We ran r2SCAN on Ga2Mn3NbC2 [P3m1, trigonal] and found that its energy above hull is 72 meV/atom, its cohesive energy is 4.86 eV/atom, its states at Fermi level is 0.26 per eV per atom, its unenhanced Sommerfeld coefficient is 4.88 mJ/(mol K²) and its density is 7.10 g/cm³. When AuAl with Cu on 4 of 12 Au sites is calculated with r2SCAN (remark: it fails the test of stability), the volume change on forming from the elements is 1.38 %, the heat of formation is -0.3124 eV/atom and the energy above competing phases is 0.0735 eV/atom. When CsCl-type CsI is calculated with r2SCAN, the mean linear thermal expansion coefficient at 300 K is 48.33 10⁻⁶/K, the mean Grüneisen parameter at 300 K is 2.115, the heat capacity at constant pressure at 300 K is 54.20 J/(mol K) and the entropy at 298.15 K is 123.50 J/(mol K). In experiments on it, the linear thermal expansion coefficient is 50 10⁻⁶/K (298 to 323 K), the Grüneisen parameter is 2 (298.15 K, thermodynamic), the heat capacity is 51.87 J/(mol K) (298 K) and the standard entropy is 127 J/(mol K) (298 K). We ran r2SCAN on AlCu2Ni3 [P-3m1, trigonal] and found that its energy above hull is 48 meV/atom, its cohesive energy is 4.46 eV/atom, its states at Fermi level is 0.59 per eV per atom, its unenhanced Sommerfeld coefficient is 8.34 mJ/(mol K²) and its density is 8.20 g/cm³. We ran r2SCAN on VTaGe [P-62m, hexagonal] and found that its energy above hull is 43 meV/atom, its cohesive energy is 5.93 eV/atom, its states at Fermi level is 0.20 per eV per atom, its unenhanced Sommerfeld coefficient is 1.44 mJ/(mol K²), its density is 10.98 g/cm³ and its formation energy with spin-orbit coupling is -0.429 eV/atom. When AlZn2Ni3 [P4/mmm, tetragonal] is calculated with r2SCAN, the energy above hull is 3 meV/atom, the cohesive energy is 3.81 eV/atom, the states at Fermi level is 0.46 per eV per atom, the unenhanced Sommerfeld coefficient is 6.48 mJ/(mol K²) and the density is 7.94 g/cm³. When CSi4 [C2/m, monoclinic] is calculated with PET-OMAD-S (machine-learned potential), the lowest optical phonon at the zone centre (negative if imaginary) is 116.5 cm⁻¹, the mean linear thermal expansion coefficient at 300 K is 2.455 10⁻⁶/K, the mean Grüneisen parameter at 300 K is 0.438, the heat capacity at constant pressure at 300 K is 91.40 J/(mol K) and the entropy at 298.15 K is 83.45 J/(mol K). We ran r2SCAN, quasi-harmonic to first order, at constant pressure, with the electrons' part, if any on Co16Zr3Lu5 [P-43m, cubic] and found that its heat capacity at constant pressure at 300 K by r2SCAN is 595 J/(mol K). We ran r2SCAN on RhTiAs [F-43m, cubic] and found that its vibrational entropy (50 K) is 4.8 J/(mol K), its vibrational entropy (100 K) is 21.9 J/(mol K), its vibrational entropy (200 K) is 57.9 J/(mol K), its vibrational entropy (298 K) is 84.3 J/(mol K), its vibrational entropy (600 K) is 134.1 J/(mol K) and its vibrational entropy (1000 K) is 171.9 J/(mol K). When Ag2In2Ga [C2/m] is calculated with r2SCAN, the energy above hull is 103 meV/atom, the cohesive energy is 2.62 eV/atom, the states at Fermi level is 0.33 per eV per atom, the unenhanced Sommerfeld coefficient is 3.90 mJ/(mol K²) and the density is 8.03 g/cm³. When LiRbSO4 [P2_1/c, monoclinic] is calculated with r2SCAN, the vibrational entropy (50 K) is 23.1 J/(mol K), the vibrational entropy (100 K) is 59.5 J/(mol K), the vibrational entropy (200 K) is 114.1 J/(mol K), the vibrational entropy (298 K) is 157.5 J/(mol K), the vibrational entropy (600 K) is 252.7 J/(mol K) and the vibrational entropy (1000 K) is 334.6 J/(mol K). When Au3BaP [Cmcm, orthorhombic] is calculated with r2SCAN, the energy above hull is 85 meV/atom, the cohesive energy is 3.69 eV/atom, the states at Fermi level is 0.41 per eV per atom, the unenhanced Sommerfeld coefficient is 4.85 mJ/(mol K²), the density is 11.19 g/cm³ and the formation energy with spin-orbit coupling is -0.554 eV/atom. When FeSbS [P21/c] is calculated with r2SCAN, the lowest optical phonon at the zone centre (negative if imaginary) is 109.4 cm⁻¹, the mean linear thermal expansion coefficient at 300 K is 8.297 10⁻⁶/K, the mean Grüneisen parameter at 300 K is 1.456, the heat capacity at constant pressure at 300 K is 66.33 J/(mol K) and the entropy at 298.15 K is 72.18 J/(mol K). When RuPr3I3 [P2_1/m, monoclinic] is calculated with r2SCAN+rVV10 (remark: 4f levels left out), the energy above hull is 0.0 meV/atom, the states at Fermi level is 0.10 per eV per atom, the unenhanced Sommerfeld coefficient is 1.61 mJ/(mol K²), the density is 6.10 g/cm³ and the formation energy with spin-orbit coupling is -1.143 eV/atom. When amorphous silicon aluminum oxynitride (Si0.51Al0.49O1.457N0.199) is calculated with r2SCAN+rVV10 (remark: a learned potential made the glass), the vibrational entropy at 300 K is 1.60 k_B per atom and the zero-point energy is 99.1 meV/atom. We ran r2SCAN on Al13Mg16 [R3m, rhombohedral] and found that its energy above hull is 12 meV/atom, its cohesive energy is 2.56 eV/atom, its states at Fermi level is 0.33 per eV per atom, its unenhanced Sommerfeld coefficient is 22.6 mJ/(mol K²) and its density is 2.16 g/cm³. When V2GaC [P63/mmc] is calculated with r2SCAN, quasi-harmonic to first order, at constant pressure, with the electrons' part, if any, the heat capacity at constant pressure at 300 K by r2SCAN is 80.8 J/(mol K). When Zn3PdSr2Ge4 [P-4m2, tetragonal] is calculated with r2SCAN, the energy above hull is 35 meV/atom, the cohesive energy is 3.23 eV/atom, the states at Fermi level is 0.32 per eV per atom, the unenhanced Sommerfeld coefficient is 7.5 mJ/(mol K²) and the density is 6.34 g/cm³. When RuNb2Te4 [C2/m, monoclinic] is calculated with r2SCAN, the energy above hull is 95 meV/atom, the cohesive energy is 4.43 eV/atom, the states at Fermi level is 0.38 per eV per atom, the unenhanced Sommerfeld coefficient is 6.30 mJ/(mol K²), the density is 8.18 g/cm³ and the formation energy with spin-orbit coupling is -0.389 eV/atom. We ran r2SCAN on Sn6Rh6Sr [Immm, orthorhombic] and found that its energy above hull is 38 meV/atom, its cohesive energy is 4.68 eV/atom, its states at Fermi level is 0.30 per eV per atom, its unenhanced Sommerfeld coefficient is 9.2 mJ/(mol K²), its density is 9.70 g/cm³ and its formation energy with spin-orbit coupling is -0.518 eV/atom. When RhIrTa6 [Pm-3, cubic] is calculated with PBEsol+DMFT, the electronic heat capacity coefficient γ is 7.808 mJ/(mol K²). When L10 RhV (+2.25% [110]/[001] shear strain) is calculated with PBEsol+DMFT, the electronic heat capacity coefficient γ is 7.246 mJ/(mol K²). We ran r2SCAN+rVV10 on BiY4Te3 [I4/mmm, tetragonal] and found that its energy above hull is 18 meV/atom, its cohesive energy is 4.89 eV/atom, its states at Fermi level is 0.51 per eV per atom, its unenhanced Sommerfeld coefficient is 9.68 mJ/(mol K²), its density is 6.68 g/cm³ and its formation energy with spin-orbit coupling is -1.444 eV/atom. We ran r2SCAN, quasi-harmonic to first order, at constant pressure, with the electrons' part, if any on HgMgO2 [R-3m, rhombohedral] and found that its heat capacity at constant pressure at 300 K by r2SCAN is 80.8 J/(mol K).